La<sub>6</sub>VN (space group P-1, no. 2)
functional: r2SCAN
E<sub>f</sub>: -0.3 eV/atom

Rb<sub>4</sub>Cu<sub>2</sub>BiSb (space group Amm2, no. 38)
functional: r2SCAN+rVV10
E<sub>f</sub>: -0.3 eV/atom

ZnY2Pd3 (space group P4/mmm)
functional: r2SCAN
E<sub>f</sub>: -0.8 eV/atom

perovskite sodium magnesium fluoride (space group Pnma, no. 62)
functional: HSE06+D3
E<sub>f</sub>: -3.4 eV/atom
expt.: formation enthalpy = -1716 kJ/mol (298 K)

In2CaF4 (space group I4/mmm)
functional: rev-vdW-DF2
E<sub>f</sub>: -2.8 eV/atom

CuHg<sub>2</sub>GaTeS<sub>3</sub> (space group Cm, no. 8)
functional: PBEsol
E<sub>f</sub>: -0.3 eV/atom

CrMnAs (space group P4/nmm, no. 129)
functional: LDA
remark: doubtful: it includes the strain energy of another functional's geometry
E<sub>f</sub>: 0.0 eV/atom

SrRh<sub>4</sub>Si<sub>3</sub> (space group P4/mmm, no. 123)
functional: r2SCAN
E<sub>f</sub>: -0.9 eV/atom

Ga<sub>3</sub>AsS<sub>3</sub> (space group Cm, no. 8)
functional: r2SCAN
E<sub>f</sub>: -0.7 eV/atom

PdPtTe<sub>3</sub> (space group R-3m, no. 166)
functional: r2SCAN+rVV10
E<sub>f</sub>: -0.4 eV/atom

LaMg<sub>5</sub> (space group F-43m, no. 216)
functional: r2SCAN+SOC
E<sub>f</sub>: 0.0 eV/atom

Yb2NiIrO6 (space group C2/m)
functional: r2SCAN+U
E<sub>f</sub>: -2.2 eV/atom

Li2Ba4Cd3As6 (space group Cmcm)
functional: r2SCAN+rVV10
E<sub>f</sub>: -1.0 eV/atom

Na<sub>2</sub>CuPdBr<sub>6</sub> (space group P2<sub>1</sub>/c, no. 14)
functional: r2SCAN+U+rVV10
E<sub>f</sub>: -0.9 eV/atom

Sc6IrAs2 (space group P-62m)
functional: HSE06
remark: doubtful: it includes the strain energy of another functional's geometry
E<sub>f</sub>: -1.0 eV/atom

L12 PdAu<sub>3</sub> (space group Pm-3m, no. 221)
functional: optB88-vdW
E<sub>f</sub>: -0.1 eV/atom
expt.: PdAu3 (alloy, Fm-3m): formation enthalpy = -32 kJ/mol (298 K, direct reaction calorimetry)